First-principles data

We ran PBEsol, Reuss's bound at 300 K on double perovskite NaBa2IO6 and found that its PBEsol Reuss bulk modulus K_R at 300 K is 77.4 GPa. We ran DFT-r2SCAN on CeMnO3 (Pnma) and found that its volumetric mass density is 6.66 g cm⁻³, its E_coh is 6.12 eV per atom and its density of states at the Fermi level is 0.765 per eV per atom. When Na3PO4 (#122) is calculated with DFT-r2SCAN, the magnetic moment per atom is 0.0 μB/atom. When CeRh6Si4 (P-6m2) is calculated with PBEsol with the coupling to phonons, the Sommerfeld coefficient is 12.08 mJ/(mol K²). We ran HSE06 with spin-orbit coupling on Cs4PdPb2H8 (P-3m1) and found that its SOC-included electronic gap at the HSE06 level is 0.33 eV and its HSE06 topological band gap is 0.33 eV. When La3Tl (#221) is calculated with DFT-PBE, the magnetic moment per atom is 0.0 μB/atom. We ran DFT-PBEsol on hexagonal MoP (-0.75% uniaxial strain along [1-100]) and found that its N(E) within ~0.2 eV of E_F is 0.379 states/eV per atom, its mean carrier speed at the Fermi energy is 6.358 10⁵ m/s, its orientationally averaged unscreened plasma frequency is 5.588 eV, its direction-averaged resistivity scaling figure of merit (ρ_0λ) is 10.96 10⁻¹⁶ Ω m², its strain-induced change in total energy is 0.737 meV atom⁻¹ and its longitudinal stress in uniaxial tension (+) or compression (−) is -2.221 GPa. When SrPb2I6 (#162) is calculated with DFT-HSE06, the calculated min. direct gap is 3.47 eV. When BeF2 (Fm-3m) is calculated with DFT-r2SCAN, the calculated lowest direct bandgap is 8.583 eV. When a neutral Ga vacancy in InGa2Sb3 (I-4m2) (30-atom cell, from the pure elements) is calculated with DFT-PBEsol, the formation enthalpy is 2.0 eV. We ran r²SCAN, averaged at 300 K on Cd2Ge3O8 (#12) and found that its avg. m_h* is 2.21 m_e. We ran vdW-DF3-opt2 on BiTeCl (#186) and found that its heat of formation is -0.7 eV per atom. Experimentally, BiTeCl (P63mc) has a formation enthalpy of -165.2 kJ/mol (298 K, from decomposition vapour pressure data). We ran DFT-r2SCAN on NaBaCoC2 (#156) and found that its heat of formation is 0.0 eV per atom. We ran DFT-PBE on Sm2RhAu (#225) and found that its volume per atom is 23 Å3/atom. When BaPtP (#198) is calculated with DFT-r2SCAN, the volumetric mass density is 8.51 g cm⁻³, the E_coh is 4.96 eV per atom and the density of states at the Fermi level is 0.31 per eV per atom. We ran DFT-r2SCAN on α-spodumene (LiAlSi2O6) and found that its magnetic moment per atom is 0.0 μB/atom. We ran DFT-r2SCAN on EuOs4Si2P2 (#139) and found that its heat of formation is -0.5 eV per atom. When Sr2PdH4 (#139) is calculated with DFT-r2SCAN, the magnetic moment per atom is 0.0 μB/atom. When PbBiF6 (#225) is calculated with DFT-r2SCAN, the volumetric mass density is 4.85 g cm⁻³, the formation energy with respect to competing phases is 127 meV atom⁻¹, the E_coh is 3.63 eV per atom and the density of states at the Fermi level is 0.17 per eV per atom. We ran DFT-PBEsol on ordered Mg0.75Zn0.25Te (#186) (remark: doubtful: it includes the strain energy of another functional's geometry) and found that its heat of formation is -0.7 eV per atom. We ran vdW-DF-cx on TiPtSi (#216) (on the lattice of HfPtSi) and found that its calculated band gap is 0.8 eV. When Ti2GaC MAX phase (#194) (on the lattice of Ti2AlC) is calculated with DFT-PBEsol, the calculated band gap is 0.0 eV. We ran linear response in PBEsol on Ra2PtAu (Amm2) and found that its electron-phonon coupling constant λ is 0.26. We ran DFT-r2SCAN on Fe(OH)2F (C2) and found that its volumetric mass density is 3.45 g cm⁻³, its formation energy with respect to competing phases is 19 meV atom⁻¹ and its E_coh is 4.21 eV per atom.